First-principles data

crystal; space group; system; functional; result; experiment
LuAuGe; P63mc; +2% uniaxial strain along [1-100]; DFT-PBEsol; "a 4.435 Å; unit-cell parameter c 7.000 Å; ρ_calc 12.57 g/cm^3; mean distance to the closest neighbouring atom 2.711 Å; distance from lutetium to the closest atom in its first coordination shell 2.901 Å; distance from Lu to its farthest first-shell neighbor 3.501 Å"; unstrained LuAuGe (P63mc): a = 4.378, c = 7.114 Å (X-ray diffraction)
Ga5N2As3; R3m; at 6 GPa; DFT (r2SCAN); "a 3.619 Å; unit-cell parameter c 44.76 Å; ρ_calc 5.900 g/cm^3; mean distance to the closest neighbouring atom 2.138 Å; distance from gallium to the closest atom in its first coordination shell 1.915 Å; distance from Ga to its farthest first-shell neighbor 2.393 Å"; -
AgCuY2Se4; Pm; -; DFT (r2SCAN); "a 6.602 Å; unit-cell edge length b 4.149 Å; unit-cell parameter c 7.205 Å; ρ_calc 5.596 g/cm^3; mean distance to the closest neighbouring atom 2.573 Å; interaxial angle β in the conventional cell 90.46 deg"; -
δ-SnAu; P63/mmc; -; DFT (r2SCAN); "a 4.361 Å; unit-cell parameter c 5.587 Å; ρ_calc 11.40 g/cm^3; mean distance to the closest neighbouring atom 2.836 Å; distance from gold to the closest atom in its first coordination shell 2.793 Å; distance from Au to its farthest first-shell neighbor 2.879 Å"; a = 4.32, c = 5.52 Å (NiAs type), density = 11.6 g/cm³ (NiAs type)
ordered Ge0.25Si0.75; P3m1; at 8 GPa; DFT (r2SCAN); "a 3.769 Å; unit-cell parameter c 6.240 Å; ρ_calc 3.394 g/cm^3; mean distance to the closest neighbouring atom 2.311 Å; distance from germanium to the closest atom in its first coordination shell 2.325 Å; distance from Ge to its farthest first-shell neighbor 2.351 Å"; -
H3PO4; P21/c; -; DFT (r2SCAN); "a 5.767 Å; unit-cell parameter c 11.638 Å; lattice angle β 95.78 deg"; -
ordered Cd0.5Mg0.5S; Pmn21; -; DFT (r2SCAN); "a 4.080 Å; unit-cell edge length b 8.154 Å; unit-cell parameter c 5.764 Å; ρ_calc 3.478 g/cm^3; mean distance to the closest neighbouring atom 2.471 Å; distance from sulfur to the closest atom in its first coordination shell 2.445 Å"; -
BaLi2P2; I4/mmm; -; hybrid DFT (HSE06); "a 4.424 Å; unit-cell parameter c 10.07 Å; ρ_calc 3.592 g/cm^3; mean distance to the closest neighbouring atom 2.618 Å"; -
delta-caesium lead iodide; -; -; RPBE; "a 11.640 Å; unit-cell edge length b 5.021 Å; unit-cell parameter c 18.736 Å"; a = 8.864, b = 12.484, c = 8.578 Å (295 K, diffraction, on the paper's own axes)
P (phosphorus); Amm2; -; r²SCAN+D3(BJ); "a 3.241 Å; unit-cell edge length b 9.938 Å; unit-cell parameter c 7.850 Å; ρ_calc 2.441 g/cm^3; mean distance to the closest neighbouring atom 2.168 Å; distance from phosphorus to the closest atom in its first coordination shell 2.133 Å"; P (yellow (white) phosphorus, I-43m): density = 1.82 g/cm³ (293 K)
Zn3Mg4O7; R-3m; -; DFT (r2SCAN); "a 2.993 Å; unit-cell parameter c 51.26 Å; ρ_calc 5.076 g/cm^3; mean distance to the closest neighbouring atom 2.106 Å; distance from zinc to the closest atom in its first coordination shell 2.131 Å; distance from Zn to its farthest first-shell neighbor 2.139 Å"; -
Bi3O4Cl; C2/c; -; DFT-PBE; "a 19.741 Å; unit-cell edge length b 5.795 Å; unit-cell parameter c 5.822 Å; lattice angle β 107.01 deg"; -